Calculated properties

Calculations on SmBN2 (R-3m) with PBEsol, harmonic yield a zero-point energy by PBEsol of 89.7 meV per atom and a vibrational entropy at 298 K by PBEsol of 77.2 J/(mol K). With a learned potential, quasi-harmonic to first order, at constant pressure, on a structure that the potential relaxed and DFT didn't, we obtain for ReIrSi2 (P21) a heat capacity at constant pressure at 300 K by a learned potential of 87.6 J/(mol K). With PBEsol, quasi-harmonic to first order, at constant pressure, with the electrons' part, if any, we obtain for In4Sb3Te (P-43m) a heat capacity at constant pressure at 300 K by PBEsol of 196.0 J/(mol K). Calculations on NaCo2S2 (I4/mmm) (double counting: fixed, kelvin: 600) with PBEsol+DMFT at 600 K with a fixed double counting yield a magnetic ions' share of the states at the poorer edge of the gap by DMFT, taken as 0 if there is no gap or a wide band sets it of 0.0 % and an electronic heat capacity coefficient by DMFT of 94.0 mJ/(mol K²). Calculations on δ-titanium nitride (double counting: fixed, kelvin: 600) with PBEsol+DMFT at 600 K with a fixed double counting, paramagnetic yield a paramagnet's gap by DMFT of 0.0 eV, a mass enhancement by DMFT of 1.2, an electronic heat capacity coefficient γ by DMFT, per formula unit of 2.3 mJ/(mol K²), a paramagnet's largest lasting local moment along one axis by DMFT of 0.1 μB and a largest instantaneous local moment along one axis by DMFT of 1.44 μB. When TiN (Fm-3m) is measured, the Sommerfeld coefficient is 2.5 mJ/(mol K²) (low-temperature specific heat). When TiN (rock-salt (B1), Fm-3m) is measured, the band gap is 0 eV (a metal, no gap). With PET-OMAD-S (machine-learned potential), we obtain for delafossite copper indium oxide (CuInO2) (at 6 GPa) a lowest optical phonon at the zone centre (negative if imaginary) of 116.2 cm⁻¹, a mean linear thermal expansion coefficient at 300 K of 0.214 10⁻⁶/K, a mean Grüneisen parameter at 300 K of 0.038, a heat capacity at constant pressure at 300 K of 79.12 J/(mol K) and an entropy at 298.15 K of 97.80 J/(mol K). Calculations on Hg3Pb4 (I-43d) with a learned potential, quasi-harmonic to first order, at constant pressure, on a structure that the potential relaxed and DFT didn't yield a heat capacity at constant pressure at 300 K by a learned potential of 182.7 J/(mol K). Calculations on B2 YAu (Pm-3m) with DFT-PBEsol yield a mean linear thermal expansion coefficient at 300 K of 13.55 10⁻⁶/K, a mean Grüneisen parameter at 300 K of 2.116, a heat capacity at constant pressure at 300 K of 51.14 J/(mol K) and an entropy at 298.15 K of 101.50 J/(mol K). Calculations on hexagonal potassium bismuthide (K3Bi) (P63/mmc) (temperature: 600) with self-consistent phonons (a learned potential corrected by r2SCAN+rVV10, on DFT's structure as the potential relaxed it when warm) yield a lowest static frequency in the superlattice at 600 K by SCPH in a potential corrected to r2SCAN of 14 cm⁻¹, a static frequency of the softest mode that doubles the cell at 600 K by SCPH in a potential corrected to r2SCAN of 17 cm⁻¹, a static frequency of the lowest optical mode at Γ at 600 K by SCPH in a potential corrected to r2SCAN of 27 cm⁻¹, an anharmonicity σ at 600 K by SCPH in a potential corrected to r2SCAN+rVV10 of 0.45, a vibrational free energy at 600 K by SCPH in a potential corrected to r2SCAN of -275.9 meV per atom and a vibrational entropy at 600 K by SCPH in a potential corrected to r2SCAN of 276.8 J/(mol K). Calculations on NaAuS (Cmcm) (element: Na) with r2SCAN+rVV10, harmonic yield a ratio of the lowest phonon gap's upper edge to its lower (1 if there is no gap) by r2SCAN of 1.17, a zero-point energy by r2SCAN of 28.7 meV per atom, a vibrational entropy at 298 K by r2SCAN of 122.4 J/(mol K), a mean frequency of Na's vibrations by r2SCAN of 136 cm⁻¹, a mean force constant of Na by r2SCAN of 29 N/m and a root-mean-square displacement of Na along one axis at 0 K by r2SCAN of 0.0826 Å. Calculations on Sc16O21 (P-1) with a learned potential, harmonic, on a structure that the potential relaxed and DFT didn't yield a ratio of the lowest phonon gap's upper edge to its lower (1 if there is no gap) by a learned potential of 1, a zero-point energy by a learned potential of 69.5 meV per atom and a vibrational entropy at 298 K by a learned potential of 588 J/(mol K). Calculations on KAgC2 (P4/mmm) with self-consistent phonons (a learned potential corrected by r2SCAN, on DFT's structure as the potential relaxed it when warm) yield a temperature from which it is stable by SCPH in a potential corrected to r2SCAN of 0.0 K, a static frequency of the softest mode that doubles the cell at 300 K by SCPH in a potential corrected to r2SCAN of 25 cm⁻¹, a static frequency of the lowest optical mode at Γ at 300 K by SCPH in a potential corrected to r2SCAN of 64 cm⁻¹, a static frequency of the lowest optical mode at Γ, if it's polar, at 300 K by SCPH in a potential corrected to r2SCAN of 64 cm⁻¹, a lowest static frequency in the superlattice at 300 K by SCPH in a potential corrected to r2SCAN of 17 cm⁻¹ and a vibrational entropy at 300 K by SCPH in a potential corrected to r2SCAN of 125.2 J/(mol K). With DFT-PBEsol, we obtain for Ag2AlInTe4 (I-4) a mean linear thermal expansion coefficient at 300 K of 5.641 10⁻⁶/K, a mean Grüneisen parameter at 300 K of 0.628, a heat capacity at constant pressure at 300 K of 192.40 J/(mol K) and an entropy at 298.15 K of 356.16 J/(mol K). Calculations on cubic perovskite strontium cobaltite (Pm-3m) (double counting: fixed, kelvin: 1200) with PBEsol+DMFT at 1200 K with a fixed double counting, paramagnetic yield a paramagnet's gap by DMFT of 0.0 eV, a mass enhancement by DMFT of 2.4, an electronic heat capacity coefficient γ by DMFT, per formula unit of 80.7 mJ/(mol K²), a paramagnet's largest lasting local moment along one axis by DMFT of 1.5 μB and a largest instantaneous local moment along one axis by DMFT of 1.99 μB. In the lab, SrCoO3 (Pm-3m) shows a Sommerfeld coefficient of 45.7 mJ/(mol K²) (from the heat capacity, on a polycrystal). Calculations on strontium hydride fluoride (SrHF) (P-62m) with r2SCAN, quasi-harmonic to first order, at constant pressure yield a heat capacity at constant pressure at 300 K by r2SCAN of 55.2 J/(mol K). With DFT-PBEsol, we obtain for CsCl-type LiHg (Pm-3m) a mean linear thermal expansion coefficient at 300 K of 35.37 10⁻⁶/K, a mean Grüneisen parameter at 300 K of 1.920, a heat capacity at constant pressure at 300 K of 49.02 J/(mol K) and an entropy at 298.15 K of 78.80 J/(mol K).